Computed values

crystal & symmetry & case & lab value & theory & remark & result \\
\hline
LaNiO3 & R-3c & Hf substituting for La, 1 in 8 & - & DFT-r2SCAN & - & a-axis length 5.450 Å; unit-cell parameter c 13.14 Å; change in average atomic volume 0.016 % \\
La2Ni4ZnGa3 & P-4m2, No. 115 & - & - & DFT-r2SCAN & - & a-axis length 4.227 Å; unit-cell parameter c 9.667 Å; crystallographic density D_x 7.568 g/cm³; average nearest-neighbor distance 2.573 Å \\
La2Ru4ZnGe3 & P-4m2 & - & - & DFT-r2SCAN & - & a-axis length 4.353 Å; unit-cell parameter c 9.809 Å; crystallographic density D_x 8.625 g/cm³; average nearest-neighbor distance 2.629 Å \\
Sc2O2S & P-3m1, No. 164 & under biaxial strain of -1.5% in the (0001) plane & - & DFT-r2SCAN & - & a-axis length 3.488 Å; unit-cell parameter c 6.343 Å; crystallographic density D_x 3.826 g/cm³; average nearest-neighbor distance 2.210 Å; shortest bond length from O to its first coordination sphere 2.086 Å; distance from O to its farthest first-shell neighbor 2.189 Å \\
Ta2Fe3Sn & P6_3/mmc, No. 194 & - & - & DFT-r2SCAN & - & a-axis length 4.960 Å; unit-cell parameter c 8.363 Å \\
LuCu6Se8 & Fm-3m, No. 225 & - & - & DFT-PBEsol & - & a-axis length 11.51 Å; crystallographic density D_x 5.174 g/cm³; average nearest-neighbor distance 2.430 Å \\
Sc3Rh2PdGa3 & P-62m, No. 189 & - & - & DFT-r2SCAN & - & a-axis length 7.190 Å; unit-cell parameter c 3.382 Å; crystallographic density D_x 7.198 g/cm³; average nearest-neighbor distance 2.662 Å; minimum interatomic distance 2.592 Å \\
Mn2Al3Si3O11(OH)3 & P21/m & - & - & B3LYP & - & a-axis length 8.738 Å; unit-cell parameter b 5.794 Å; unit-cell parameter c 9.778 Å; unit cell parameter beta 109.46 ° \\
GaAlP2 & P-4m2, No. 115 & under biaxial strain of -2.4% in the (110) plane & - & DFT-r2SCAN & - & a-axis length 3.861 Å; unit-cell parameter c 10.64 Å; crystallographic density D_x 3.324 g/cm³; average nearest-neighbor distance 2.343 Å; shortest bond length from Ga to its first coordination sphere 2.342 Å; distance from Ga to its farthest first-shell neighbor 2.346 Å \\
TaFeCoGa & F-43m, No. 216 & - & - & DFT-PBEsol & - & a-axis length 5.860 Å; crystallographic density D_x 12.06 g/cm³; average nearest-neighbor distance 2.538 Å; mean Ta–neighbor distance (8 nearest neighbors) 2.538 Å \\
C10H24P2O4 & C2/m, No. 12 & -2% axial strain in the [001] direction & - & rVV10 & - & a-axis length 12.61 Å; unit-cell parameter b 8.690 Å; unit-cell parameter c 7.844 Å; crystallographic density D_x 1.206 g/cm³; average nearest-neighbor distance 1.213 Å; shortest bond length from O to its first coordination sphere 1.269 Å \\
LaCr4Se8 & R-3m, No. 166 & spin polarization neglected & - & DFT-r2SCAN & - & a-axis length 6.952 Å; unit-cell parameter c 21.01 Å; crystallographic density D_x 5.543 g/cm³; average nearest-neighbor distance 2.474 Å \\
AlTaSe4 & P2/m & - & - & r2SCAN+D3(BJ) & - & a-axis length 6.322 Å; unit-cell parameter b 3.555 Å; unit-cell parameter c 6.581 Å; crystallographic density D_x 6.238 g/cm³; average nearest-neighbor distance 2.539 Å; mean Se–neighbor distance (3 nearest neighbors) 2.567 Å \\
Sr2Bi2O5 & Pnma, No. 62 & - & a = 14.293, b = 6.172, c = 7.651 Å (XRD, on the paper's own axes) & DFT-r2SCAN & - & a-axis length 14.402 Å; unit-cell parameter b 6.183 Å; unit-cell parameter c 7.670 Å \\
Ga8Si3GeO4 & C2, No. 5 & under biaxial strain of -1.5% in the (100) plane & - & DFT-r2SCAN & - & a-axis length 7.208 Å; unit-cell parameter b 10.36 Å; unit-cell parameter c 7.022 Å; crystallographic density D_x 4.932 g/cm³; average nearest-neighbor distance 2.131 Å; shortest bond length from Ga to its first coordination sphere 2.053 Å \\
Rh2RuAl4 & R3m, No. 160 & - & - & DFT-r2SCAN & - & a-axis length 2.817 Å; unit-cell parameter c 44.02 Å; crystallographic density D_x 6.832 g/cm³; average nearest-neighbor distance 2.550 Å; shortest bond length from Al to its first coordination sphere 2.542 Å; distance from Al to its farthest first-shell neighbor 2.851 Å \\
Fe3B & I-42m, No. 121 & - & Fe3B (tetragonal, I-4): density 7.3 g/cm³ & DFT-PBEsol & - & a-axis length 8.429 Å; unit-cell parameter c 4.144 Å; crystallographic density D_x 8.046 g/cm³; average nearest-neighbor distance 2.110 Å; shortest bond length from Fe to its first coordination sphere 2.093 Å; distance from Fe to its farthest first-shell neighbor 2.749 Å \\
Mg3Zn2 & C2/m, No. 12 & point defect Cu_Zn, 1 out of 12 & - & DFT-r2SCAN & - & a-axis length 8.948 Å; unit-cell parameter b 5.497 Å; unit-cell parameter c 4.421 Å; average distance from the dopant site to its 10 nearest neighbors 2.756 Å; change in average atomic volume -0.737 % \\
CIF3 & Cmc2_1, No. 36 & - & - & HSE06+D3 & - & a-axis length 8.097 Å; unit-cell parameter b 10.81 Å; unit-cell parameter c 4.910 Å; crystallographic density D_x 3.027 g/cm³; average nearest-neighbor distance 1.495 Å; shortest bond length from C to its first coordination sphere 1.334 Å \\
Cu3AsS2Se2 & C2, No. 5 & point defect P_As, 1 out of 4 & - & DFT-r2SCAN & - & a-axis length 11.93 Å; unit-cell parameter b 5.385 Å; unit-cell parameter c 5.400 Å; average distance from the dopant site to its 4 nearest neighbors 2.197 Å; change in average atomic volume -1.305 % \\
PbSi3CGe3 & R3m, No. 160 & - & - & DFT-r2SCAN & - & a-axis length 3.879 Å; unit-cell parameter c 37.98 Å; crystallographic density D_x 5.247 g/cm³; average nearest-neighbor distance 2.255 Å \\
Ti5Ge3 & P6_3/mcm, No. 193 & - & a = 7.556, c = 5.223 Å (polycrystal, powder XRD) & DFT-PBE & - & a-axis length 7.585 Å; unit-cell parameter c 5.215 Å \\
Sr2Au3Ag4 & Fmmm & -0.75% uniaxial strain along [001] & - & DFT-r2SCAN & - & a-axis length 5.565 Å; unit-cell parameter b 9.750 Å; unit-cell parameter c 14.37 Å; crystallographic density D_x 10.21 g/cm³; average nearest-neighbor distance 2.875 Å; shortest bond length from Sr to its first coordination sphere 3.254 Å \\
YAB (YAl3(BO3)4) & R32 & - & a = 9.285, c = 7.23 Å (huntite-type trigonal, 300 K, hexagonal setting, powder X-ray diffraction) & vdW-DF3-opt2 & - & a-axis length 9.324 Å; unit-cell parameter c 7.229 Å \\
Ti4Ru3Cu & Pmmm, No. 47 & point defect Ta_Ti (next to 4 Cu and 4 Ru), 1 out of 16 & - & DFT-r2SCAN & - & a-axis length 3.074 Å; unit-cell parameter b 4.330 Å; unit-cell parameter c 8.679 Å; average distance from the dopant site to its 8 nearest neighbors 2.693 Å; change in average atomic volume 0.478 % \\
CaTa2O6 & Pnma, No. 62 & - & a = 11.068, b = 7.505, c = 5.378 Å (diffraction, on the paper's own axes) & revPBE & - & a-axis length 11.275 Å; unit-cell parameter b 7.615 Å; unit-cell parameter c 5.468 Å \\
trirutile ZnSb2O6 & - & - & a = 4.66, c = 9.24 Å (tetragonal) & revPBE+D3 & - & a-axis length 4.708 Å; unit-cell parameter c 9.392 Å \\
Zr4Pt2NiPd & Pm, No. 6 & under biaxial strain of +0.8% in the (001) plane & - & DFT-r2SCAN & - & a-axis length 5.436 Å; unit-cell parameter b 4.339 Å; unit-cell parameter c 6.301 Å; crystallographic density D_x 10.28 g/cm³; average nearest-neighbor distance 2.747 Å; shortest bond length from Pt to its first coordination sphere 2.755 Å \\
In2O & - & free-standing 2D crystal, parallel-stacked bilayer with In directly above non-interfacial In & - & r2SCAN+D3(BJ) & - & a-axis length 3.173 Å; average nearest-neighbor distance 2.409 Å; thickness d from the bottommost to the topmost atom 9.969 Å; center-to-center interlayer distance 6.842 Å \\
HgGeTe & C2/m & - & - & DFT-PBEsol & doubtful & a-axis length 19.40 Å; unit-cell parameter b 4.044 Å; shortest bond length from Hg to its first coordination sphere 2.927 Å; distance from Hg to its farthest first-shell neighbor 3.388 Å \\
Pd4Si & P4/nmm, No. 129 & - & Pd4Si (amorphous): density 10.3 g/cm³ (298 K) & DFT-r2SCAN & - & a-axis length 3.954 Å; unit-cell parameter c 9.715 Å; crystallographic density D_x 9.922 g/cm³; average nearest-neighbor distance 2.488 Å; shortest bond length from Pd to its first coordination sphere 2.389 Å; distance from Pd to its farthest first-shell neighbor 2.834 Å \\
ZrGaSn2 & I4/mmm & - & - & DFT-r2SCAN & - & a-axis length 4.271 Å; unit-cell parameter c 9.467 Å; crystallographic density D_x 7.661 g/cm³; average nearest-neighbor distance 3.020 Å; mean Zr–neighbor distance (12 nearest neighbors) 3.132 Å \\